[PBEsol+DMFT] Fe2 Ge1 P1 Y1 [No. 107], uniaxial strain ε = -2.4% along [110]: Sommerfeld coefficient = 8.780 mJ/(mol K²)
[PBEsol+DMFT] Cu1 La1 N3 [No. 166], same cell size and shape as LaCuO3: Sommerfeld coefficient = 6.935 mJ/(mol K²)
[PBEsol+DMFT] TiCo2Pt [P4/mmm], -2.25% biaxial strain in the (001) plane: Sommerfeld coefficient = 17.556 mJ/(mol K²)
[PBEsol+DMFT] Co1 Ni2 Pd1 [No. 123], ε_biax = -1% in the (001) plane: Sommerfeld coefficient = 98.76 mJ/(mol K²)
[PBEsol+DMFT] Pd4 Pt2 Ti1 Zr1 [No. 123]: Sommerfeld coefficient = 6.000 mJ/(mol K²)
[PBEsol+DMFT] Ga1 Ir2 Nb1 [No. 139]: Sommerfeld coefficient = 3.168 mJ/(mol K²)
[PBEsol+DMFT] C2 Se1 Sn1 Ti4 [No. 187], P = 5 GPa: Sommerfeld coefficient = 8.704 mJ/(mol K²)
[PBEsol+DMFT] nickel ditelluride (NiTe2) [No. 58]: Sommerfeld coefficient = 4.317 mJ/(mol K²); vs experiment: NiTe2 (P-3m1): Sommerfeld coefficient = 4.59 mJ/(mol K²) (from the low-temperature heat capacity, on a single crystal)
[PBEsol+DMFT] F3 Li3 Mo1 Se3 [No. 146]: Sommerfeld coefficient = 2.37 mJ/(mol K²)
[PBEsol+DMFT] Co2AgCu [R3m], (11-20) surface, 3.9 Å film: Sommerfeld coefficient = 145.12 mJ/(mol K²)
[PBEsol+DMFT] VCo3Ga2 [Cmmm]: Sommerfeld coefficient = 31.326 mJ/(mol K²)
[PBEsol+DMFT] Ag1 Ni1 Rh1 W1 [No. 99]: Sommerfeld coefficient = 15.056 mJ/(mol K²)
[PBEsol+DMFT] RuNi [P-3m1]: Sommerfeld coefficient = 10.096 mJ/(mol K²)
[PBEsol+DMFT] Ni1 Si2 Sr1 [No. 63]: Sommerfeld coefficient = 4.536 mJ/(mol K²)
[PBEsol+DMFT] Se1 Ti2 [No. 194]: Sommerfeld coefficient = 5.214 mJ/(mol K²)
[PBEsol+DMFT] FeGa2Al6, (10-10) film, about 12 Å thick (on the ordered crystal's own axes): Sommerfeld coefficient = 19.674 mJ/(mol K²)